{"formula": "BaMn2Sb2", "sg": "I4/mmm, tetragonal", "case": "+1% [100] uniaxial strain", "xc": "MACE-MPA-0 (machine-learned potential)", "remark": "not the ground state; without LO-TO splitting", "top optical phonon [cm-1]": 166}
{"formula": "VIr2Zn", "sg": "P4/mmm", "xc": "r2SCAN meta-GGA", "remark": "without LO-TO splitting", "top optical phonon [cm-1]": 300}
{"formula": "K2UCl6", "sg": "P-1", "xc": "r2SCAN+U", "remark": "without LO-TO splitting", "top optical phonon [cm-1]": 294}
{"formula": "Ba2MgF6", "sg": "I4/mmm, tetragonal", "xc": "r2SCAN meta-GGA", "remark": "without LO-TO splitting", "top optical phonon [cm-1]": 553}
{"formula": "TaRh2Al5", "sg": "I4/mmm", "xc": "DFT (PBEsol)", "remark": "without LO-TO splitting", "top optical phonon [cm-1]": 360}
{"formula": "LiRuSb2O6", "sg": "R3, rhombohedral", "case": "at the lattice parameters of LiRuBi2O6", "xc": "DFT (PBEsol)", "remark": "without LO-TO splitting", "top optical phonon [cm-1]": 556}
{"formula": "Ta2WMoN4", "sg": "Amm2, orthorhombic", "xc": "DFT (PBEsol)", "remark": "without LO-TO splitting", "top optical phonon [cm-1]": 612}
{"formula": "2H delafossite AgAlO2", "experiment": "AgAlO2 (3-layer polytype, R-3m): highest zone-centre phonon 711 cm⁻¹ (powder, Raman)", "xc": "DFT (PBEsol)", "remark": "without LO-TO splitting", "top optical phonon [cm-1]": 782}
{"formula": "Li6ZnO4", "sg": "P4_2/nmc, tetragonal", "xc": "r2SCAN meta-GGA", "remark": "without LO-TO splitting", "top optical phonon [cm-1]": 696}
{"formula": "Al2TaC3", "sg": "P-3m1, trigonal", "xc": "PET-OMat-S (machine-learned potential)", "remark": "without LO-TO splitting", "top optical phonon [cm-1]": 666}
{"formula": "ScAu5", "sg": "P-62m, hexagonal", "xc": "PET-OMat-S (machine-learned potential)", "remark": "without LO-TO splitting", "top optical phonon [cm-1]": 179}
{"formula": "ScInAlN3", "sg": "P3m1, trigonal", "xc": "PET-OMat-S (machine-learned potential)", "remark": "without LO-TO splitting", "top optical phonon [cm-1]": 644}
{"formula": "Na2TeO3", "sg": "P2_1/c, monoclinic", "xc": "r2SCAN meta-GGA", "remark": "without LO-TO splitting", "top optical phonon [cm-1]": 732}
{"formula": "Cd2HfO4", "sg": "C2/m, monoclinic", "case": "+2.25% (001) biaxial strain", "xc": "HSE06 hybrid DFT", "remark": "without LO-TO splitting", "top optical phonon [cm-1]": 694}
{"formula": "Tl4MoS4", "sg": "P-43m", "xc": "DFT (PBEsol)", "remark": "without LO-TO splitting", "top optical phonon [cm-1]": 379}
{"formula": "Na4P2S6", "sg": "C2/m, monoclinic", "xc": "r2SCAN meta-GGA", "remark": "without LO-TO splitting", "top optical phonon [cm-1]": 571}
{"formula": "BeCdO2", "sg": "Pmn2_1, orthorhombic", "xc": "r2SCAN meta-GGA", "remark": "without LO-TO splitting", "top optical phonon [cm-1]": 848}
{"formula": "ordered MoGe0.5Si1.5", "sg": "Cm, monoclinic", "xc": "MACE-MPA-0 (machine-learned potential)", "remark": "without LO-TO splitting", "top optical phonon [cm-1]": 376}
{"formula": "Mg2ScPb", "sg": "P4/mmm, tetragonal", "xc": "HSE06 hybrid DFT", "remark": "without LO-TO splitting", "top optical phonon [cm-1]": 256}
{"formula": "Ge4Si3C", "sg": "Pm, monoclinic", "case": "-2.4% (100) biaxial strain", "xc": "DFT (PBEsol)", "remark": "without LO-TO splitting", "top optical phonon [cm-1]": 592}
{"formula": "RhBr3", "sg": "C2/m", "xc": "PET-MAD-S 1.6+D3(BJ) (machine-learned potential)", "remark": "without LO-TO splitting", "top optical phonon [cm-1]": 246}
{"formula": "Rb2SrMgBi2", "sg": "P-4m2", "case": "on the lattice of Cs2SrMgBi2", "xc": "DFT-LDA", "remark": "without LO-TO splitting", "top optical phonon [cm-1]": 179}
{"formula": "VIrGe", "sg": "F-43m, cubic", "xc": "r2SCAN meta-GGA", "remark": "without LO-TO splitting", "top optical phonon [cm-1]": 235}
{"formula": "SrMgIn3", "sg": "I-4m2, tetragonal", "xc": "r2SCAN meta-GGA", "remark": "without LO-TO splitting", "top optical phonon [cm-1]": 203}
{"formula": "ordered Ge0.625Si0.375", "sg": "R3m, rhombohedral", "case": "+2.4% [11-20] uniaxial strain", "xc": "PET-OMAD-S (machine-learned potential)", "remark": "without LO-TO splitting", "top optical phonon [cm-1]": 393}
{"formula": "SrSnV2O8", "sg": "P-3m1, trigonal", "case": "-1.5% (11-20) biaxial strain", "xc": "DFT (PBEsol)", "remark": "without LO-TO splitting", "top optical phonon [cm-1]": 973}
{"formula": "CaCoRuO6", "sg": "P312, trigonal", "xc": "PBEsol+U", "remark": "without LO-TO splitting", "top optical phonon [cm-1]": 705}
{"formula": "K2Al2Se3Te", "sg": "C2, monoclinic", "case": "at the lattice parameters of Ag2Al2Se3Te", "xc": "r2SCAN meta-GGA", "remark": "without LO-TO splitting", "top optical phonon [cm-1]": 427}
{"formula": "SrZrGeO5", "sg": "C2/c, monoclinic", "xc": "r2SCAN meta-GGA", "remark": "without LO-TO splitting", "top optical phonon [cm-1]": 856}
{"formula": "Na2FeO4", "sg": "Cmcm, orthorhombic", "xc": "PBEsol+U", "remark": "without LO-TO splitting", "top optical phonon [cm-1]": 897}
{"formula": "HgZn4Se3Te2", "sg": "R3m", "xc": "Stillinger-Weber (force field)", "remark": "without LO-TO splitting", "top optical phonon [cm-1]": 322}
{"formula": "MgHfIrIn", "sg": "F-43m", "xc": "DFT (PBEsol)", "remark": "without LO-TO splitting", "top optical phonon [cm-1]": 266}